| Formula | Space group | Case | experiment | Functional | Remark | Result |
|---|---|---|---|---|---|---|
| ThSi2-type YSi$_2$ | - | Nb at infinite dilution | - | DFT-r2SCAN | it replaces Si; with a chemical potential of 0.0 eV for the replaced atom | solution energy referenced to the solute's elemental chemical potential 1.05 eV |
| LiTaO$_2$ | P6$_3$/mmc | - | - | DFT-HSE06 | - | theoretical E$_g$ 2.72 eV |
| TiGeSe$_6$ | C2/m | - | - | DFT-HSE06 | - | theoretical E$_g$ 0.92 eV |
| Y2Pt2O7 | Fd-3m | at 300 K | - | DFT-r2SCAN | - | phonon frequency below which 50% of the heat is carried 54 1/cm; phonon frequency below which 90% of the heat is carried 123 1/cm |
| Y$_8$Ge$_3$Se$_3$S | R$\bar{3}$m | - | - | r2SCAN+rVV10 | metallic, and in good metals electrons carry most of the heat | Pugh's ratio B/G 1.50; v$_l$ 5.12 km s⁻¹; v$_t$ 3.04 km s⁻¹; mean sound speed 3.37 km s⁻¹; Debye characteristic temperature 341 K; minimum lattice thermal conductivity 0.72 W m-1 K-1 |
| VNi$_7$ | P$\bar{6}$m2 | - | - | MACE-MPA-0 (machine-learned potential) | - | heat of formation -0.09 eV/atom |
| YGaF$_6$ | Fm$\bar{3}$m | +1% biaxial strain in the (001) plane | - | DFT-HSE06 | - | theoretical minimum direct band gap 8.865 eV |
| KSrPuCl$_6$ | P$\bar{3}$1c | - | - | r2SCAN+rVV10 | - | net magnetic moment μ 0.56 μB per atom |
| K$_2$PtBr$_4$ | P4/mmm | - | - | r2SCAN+SOC | The undoped crystal's own electrons and holes change the coefficient by 10 μV/K or more up to 10¹⁸ per cm³ at 900 K, and the second set's often at heavier doping and lower temperature too. Those values hang on the gap, and on giving electrons and holes the same relaxation time. r2SCAN usually makes a gap too narrow. HSE06 gives these bands a gap of 2.53 eV | S$_a$ (undoped, 900 K) -883 μV/K; c-axis Seebeck coefficient α$_c$ (undoped, T = 900 K) 542 μV/K |
| YRhTeO6 | P-31c | - | - | DFT-r2SCAN | - | Pugh's ratio B/G 2.21; v$_l$ 6.56 km s⁻¹; v$_t$ 3.49 km s⁻¹; mean sound speed 3.89 km s⁻¹; Debye characteristic temperature 499 K; minimum lattice thermal conductivity 1.4 W m-1 K-1 |
| Pnma CoB(110) covered by Pnma Ni$_2$Si(101) | - | - | - | r2SCAN+rVV10 | - | work of separation (WoS) 4.33 J/m²; shortest nearest-neighbour distance across the interface 1.90 angstrom; contact potential difference Φ(film) − Φ(substrate) -0.49 eV |
| LiCdInSe$_3$ | Cm | (010) facet, 10.5 Å film | - | vdW-DF-C09 | - | surface electron affinity (EA) 4.20 eV |
| Fr$_2$MnI$_2$Cl$_4$ | I4/mmm | -0.5% biaxial strain in the (001) plane | - | DFT-PBEsol | without LO-TO splitting | ω$_{max}$(Γ) 340 1/cm |
| Pd$_4$In | Imma | - | - | PBEsol+SOC | - | average DOS within approximately ±0.2 eV of the Fermi level 0.760 states/eV per atom |
| EuMn2Sb2 | P-3m1 | - | - | r2SCAN+rVV10 | - | incompressibility 47 GPa |
| Ag$_3$VO$_4$ | C2/c | - | static permittivity 13 (polycrystal, 92% dense, 298 K, AC impedance spectroscopy) | DFT-r2SCAN | - | static dielectric constant 10.4 |
| UOs$_2$ | P6$_3$/mmc | - | - | DFT-r2SCAN | - | 11 component of the elastic stiffness tensor in Voigt notation 307 GPa; 12 component of the elastic stiffness tensor in Voigt notation 214 GPa; 13 component of the elastic stiffness tensor in Voigt notation 210 GPa; 33 component of the elastic stiffness tensor in Voigt notation 229 GPa; 44 component of the elastic stiffness tensor in Voigt notation 19.7 GPa |
| ordered Cs$_{0.5}$Rb$_{0.5}$KAuSb | Pm | -0.5% biaxial strain in the (001) plane | - | PET-MAD-S 1.6 (machine-learned potential) | - | elastic strain energy 0.168 meV atom⁻¹; average of the two in-plane principal stresses (tension taken as positive) -0.118 GPa |
| BaLaBr5 | C2/c | - | - | r2SCAN+SOC | - | spin splitting ΔE$_{VB}$ 0.00 meV; valence-band spin-splitting coefficient α 0.00 eV Å; spin-orbit-induced spin splitting in the conduction band 0.00 meV; conduction-band spin-splitting coefficient α 0.00 eV Å |
| Mg$_2$TaN$_3$ | C2/m | Mg antisite on the Ta site (MgTa) | - | r2SCAN with HSE06 band edges | further charges may be stable | transition level ε(0/-) measured from the VBM 0.00 eV; transition level ε(0/-) measured down from the CBM 2.13 eV; transition level ε(-/2-) measured from the VBM 0.01 eV; transition level ε(-/2-) measured down from the CBM 2.12 eV; transition level ε(2-/3-) measured from the VBM 0.03 eV; transition level ε(2-/3-) measured down from the CBM 2.10 eV |
| Cu$_2$ZnSnS$_4$ | I$\bar{4}$ | -2.4% biaxial strain in the (001) plane | unstrained Cu2ZnSnS4 (I-4): thermal conductivity 5.1 W/(m K) (single crystal, 295 K, 3-omega method), thermal conductivity 4.72 W/(m K) (300 K) | DFT-PBEsol | - | softest optical mode frequency at q = 0 (negative if unstable) 77.10 1/cm; κ$_l$,avg (300 K) 13.15 W m-1 K-1; lattice contribution to the thermal conductivity normal to the c axis at 300 K 12.68 W m-1 K-1; lattice thermal conductivity in the c direction at 300 K 14.08 W m-1 K-1; average κ$_L$ at 300 K (isotopically pure) 13.48 W m-1 K-1 |
| CsRbAu4P2 | I-4m2 | - | - | r2SCAN+rVV10 | - | energy above hull (E$_{hull}$) 25 meV atom⁻¹; cohesive energy per atom 3.40 eV/atom; ρ 7.01 g cm⁻³; formation energy with SOC -0.402 eV/atom |
| ordered ZrSe$_{0.5}$S$_{1.5}$ | Pm | - | - | r2SCAN+D3(BJ) | - | G$_H$ 24.98 GPa; Young's modulus E in the Hill approximation 61.00 GPa; Poisson's ratio (Hill) 0.221 |
| LaGaTe$_2$ | P2$_1$/m | - | - | r2SCAN+rVV10 | - | largest phonon frequency in the Brillouin zone 197 1/cm; highest LO phonon frequency at Γ 194 1/cm; average phonon wavenumber 100 1/cm; θ$_D$ (from mean phonon frequency) 191 K; largest gap in the phonon spectrum 23 1/cm; zero-point energy (ZPE) 18.5 meV atom⁻¹ |
| ordered SnS$_{0.2}$SeTe$_{0.8}$ | P3m1 | -2% biaxial strain in the (0001) plane | - | DFT (LDA) | - | average DOS within approximately ±0.4 eV of the Fermi level 0.318 states/eV per atom |
| Na$_4$FeCl$_6$F | F$\bar{4}$3m | - | - | r2SCAN+U+rVV10 shifted to the HSE06 gap | - | photon energy at which the direct absorption coefficient reaches 10 μm⁻¹ 3.72 eV; coefficient of direct absorption for 589 nm light 0.00 per μm; ideal solar cell efficiency η (thickness L = 0.5 μm, direct absorption) 2.3 % |
| Ba3TiIr2O9 | P63/mmc | - | - | DFT-r2SCAN | - | mean phonon frequency ⟨ω⟩ for Ba atoms 102 1/cm; mean phonon frequency ⟨ω⟩ for Ti atoms 256 1/cm; mean phonon frequency ⟨ω⟩ for Ir atoms 190 1/cm; mean phonon frequency ⟨ω⟩ for O atoms 394 1/cm |
| LaAgTe$_2$ | Amm2 | - | - | r2SCAN+rVV10 shifted to the HSE06 gap | - | theoretical optical absorption onset relative to E$_g$ 0.59 eV; photon energy at which the direct absorption coefficient reaches 10 μm⁻¹ 1.83 eV; coefficient of direct absorption for 589 nm light 9.9 per μm; ideal solar cell efficiency η (thickness L = 0.5 μm, direct absorption) 11.6 % |
| BiInSb$_2$S$_6$ | Cm | at 4 GPa | - | r2SCAN+D3(BJ) | - | softest optical mode frequency at q = 0 (negative if unstable) 57.98 1/cm |
| Y3Zn3In2 | Cmcm | - | - | DFT-r2SCAN | - | number of 5p electrons per indium atom in filled states 2.9; band center ε_5p − E$_F$ of occupied In states -2.29 eV |
| Ni$_5$Ge | Cmme | - | - | DFT-r2SCAN | - | average Bader charge of Ni -0.03 e; average Bader charge of Ge 0.17 e |
| SrLa$_2$Co$_3$O$_9$ | C2/c | - | - | r2SCAN+U | - | nearest-neighbour Co–O distance 1.83 angstrom; nearest-neighbour La–O distance 2.45 angstrom; nearest-neighbour Sr–O distance 2.54 angstrom |